First-principles data

With SCAN, we obtain for α-GeTe (space group R3m) (-1.6% biaxial strain in the (0001) plane) (remark: doubtful: the gap is so narrow that the bands may be inverted) a harmonic mean of the directional hole effective masses of 0.120 m_0. As measured, GeTe (R3m) has a hole mass of 0.3 m_e (2e+20 carriers per cm³, density-of-states).
With r2SCAN, we obtain for Ca2SiB2O7 (space group P21/c) a volume per atom of 10.2 Å^3/atom. In experiments on Ca2SiB2O7 (P-421m), the volume is 10.19 Å³/atom (diffraction).
With PBE, we obtain for alpha-LiAlO2 (space group R-3m, no. 166) (+0.8% biaxial strain in the (11-20) plane) a volume per atom of 8.4 Å^3/atom. Experimentally, unstrained LiAlO2 (P41212) has a volume of 10.52 Å³/atom (diffraction).
Calculations on orthorhombic TiCrB4 (space group Immm, no. 71) with r2SCAN yield a volume per atom of 8.2 Å^3/atom.
Calculations on NbNi3 (space group P63/mmc) with PBEsol yield a magnetic moment per atom of 0.00 μ_B/atom.
Calculations on hexagonal Zr2TaHfN4 (space group P-6m2, no. 187) with MACE-MPA-0 (machine-learned potential) (remark: without LO-TO splitting) yield a top zone-centre optical mode of 623 1/cm.
With PBEsol, we obtain for tetragonal Cs3AgC4 (space group I-4m2, no. 119) a formation energy per atom of 0.40 eV/atom.
Calculations on monoclinic Ag2MgSnS4 (space group P2/m, no. 10) with r²SCAN+rVV10 yield a magnetic moment per atom of 0.00 μ_B/atom.
Calculations on trigonal NiCuAl (space group P3m1, no. 156) with PBE yield a formation energy per atom of -0.15 eV/atom.
With rev-vdW-DF2, we obtain for monoclinic PbBiO (space group P21/m, no. 11) a crystallographic density Dx of 8.47 g/cm^3 and a decomposition energy (negative if stable) of 52 meV per atom.
With G₀W₀@r²SCAN, we obtain for rhombohedral NiCoMn2O6 (space group R3, no. 146) (start: r²SCAN) a r2SCAN+G0W0 band gap of 1.57 eV, a smallest same-spin direct gap from G0W0 on top of r²SCAN of 1.59 eV, a CBM exchange splitting ΔEex (G₀W₀/r²SCAN) of 0.21 eV and a valence band edge spin splitting (G0W0 on r2SCAN) of 0.94 eV.
With r2SCAN, we obtain for hexagonal LiRaF3 (space group P63/mmc, no. 194) (remark: without LO-TO splitting) a top zone-centre optical mode of 504 1/cm.
With PBEsol+DMFT at 1200 K with a fixed double counting, paramagnetic, we obtain for C1b MnNiSb (double counting: fixed, kelvin: 1200) a PM-state E_gap (DMFT) of 0.0 eV, a DMFT long-time local moment along one axis in the paramagnetic state, maximum over sites of 3.7 μ_B and a highest DMFT-calculated instantaneous local moment along the quantization axis of 3.83 μ_B. Experiment gives MnNiSb (C1_b half-Heusler, F-43m) a band gap of 0 eV (metallic, no gap).
Calculations on tetragonal ScIn3 (space group I4/mmm, no. 139) with r2SCAN yield a compression modulus of 66 GPa.
With HSE06, we obtain for Ruddlesden-Popper Ba2SnO4 a calculated smallest valence-to-conduction band separation at the same k-point of 4.81 eV, a calculated Eg^SOC of 4.45 eV, a crystallographic density Dx of 6.64 g/cm^3 and a decomposition energy (negative if stable) of -31 meV per atom. When Ba2SnO4 (I4/mmm) is measured, the density is 6.4 g/cm³ (nanostructure, experimental, nanocrystalline powder, hydrostatic in toluene).
Calculations on rhombohedral TlAsTe2 (space group R-3m, no. 166) with r²SCAN, of the electrons alone yield a double refraction of 0.057 and an index of refraction (n) of 5.829.
Calculations on tetragonal BaMg2Si2 (space group I4/mmm, no. 139) with r2SCAN yield a calculated energy gap of 0.00 eV.
With r2SCAN, we obtain for Ag an electrical resistivity at 300 K of 1.8 μΩ cm. In experiments on it, the resistivity is 1.6 μΩ cm (bulk).
With PBE, we obtain for trigonal BaGeTeO6 (space group P312, no. 149) a calculated energy gap of 2.96 eV.
With r2SCAN, we obtain for orthorhombic LiGa(CN2)2 (space group C222, no. 21) a static dielectric constant of 5.9.
With r2SCAN, we obtain for orthorhombic TiOBr (space group Pmmn, no. 59) an energy width ΔE of the transparent range above the lowest plasmon resonance of 0.31 eV, a spectral bandwidth of optical hyperbolicity of 1.89 eV, a chroma C* of 40, a CIELAB lightness of 59, a redness (a*) of 27 and a b* color value (+ yellow, − blue) of 30.
Calculations on tetragonal HfZrTiN3 (space group I4mm, no. 107) with r2SCAN yield an electronic DOS in a window of about ±0.2 eV centered on the Fermi energy of 0.334 states/eV per atom, an orientationally averaged unscreened plasma frequency of 6.790 eV, a free-carrier plasma energy in the ab plane of 7.834 eV, an unscreened plasma frequency along c of 3.942 eV, a ρ0λ averaged over transport directions of 8.324 10⁻¹⁶ Ω m² and an in-plane ρλ product of 6.500 10⁻¹⁶ Ω m².
With HSE06 defect energies in mass action, we obtain for WSe2, doped with 10^19.9 cm⁻³ Ta, grown at 500 °C with anion share 0.6 a log₁₀ of the valence-band hole concentration in cm⁻³ of 19.02.
With PBEsol on HSE06 bands + SOC, we obtain for rhombohedral B2PSb (space group R3m, no. 160) (+3% biaxial strain in the (0001) plane) an isotropically averaged electron mobility μe at room temperature of 275.0 cm² V⁻¹ s⁻¹, an electron mobility (strain-plane average, 300 K) of 323.2 cm² V⁻¹ s⁻¹ and an electron mobility perpendicular to the strained plane at room temperature of 178.5 cm² V⁻¹ s⁻¹.
With PBEsol, we obtain for c-BN (+2.4% uniaxial strain along [001]) a GH of 376.6 GPa, a Hill Young's modulus EH of 840.1 GPa, an E_strain of 7.537 meV per atom, a uniaxial stress σ (positive in tension) of 17.41 GPa and a ν_VRH of 0.115. When unstrained BN (cubic, F-43m) is measured, the shear modulus is 409 GPa (isotropic average), the Young's modulus is 890 GPa (polycrystal, sintered single-phase compact) and the Poisson's ratio is 0.12.
With PBE+D3(BJ), we obtain for a sheet of InGaS2 (space group R3m) (2 layers) a cleavage energy of 0.30 J/m2.
With r²SCAN+rVV10, we obtain for orthorhombic Li2ZnI4 (space group Pmn21, no. 31) a wavenumber of the lowest optical phonon at the Γ point of 29 1/cm and a highest phonon frequency at Γ with the non-analytical term correction of 330 1/cm.
With HSE06+D3, we obtain for orthorhombic GaOCl (space group Pca21, no. 29) a volume per atom of 19.6 Å^3/atom.
Calculations on half-Heusler MnPdSb (space group F-43m, no. 216) with PBE yield a formation energy per atom of -0.23 eV/atom.
With r2SCAN, we obtain for tetragonal Ba2HfSnO6 (space group P4/mmm, no. 123) a high-frequency dielectric constant ε∞ (r2SCAN) of 4.24.
Calculations on tetragonal KCuSe (space group P4/nmm, no. 129) with HSE06 yield a calculated smallest valence-to-conduction band separation at the same k-point of 1.43 eV.
With r2SCAN, we obtain for Ti3InN (space group Pm-3m) a crystallographic density Dx of 6.13 g/cm^3, a cohesive energy of 5.22 eV/atom and an electronic DOS g(EF) of 0.43 per eV per atom. When Ti3InN (Pm-3m) is measured, the density is 6.15 g/cm³ (cubic, X-ray density).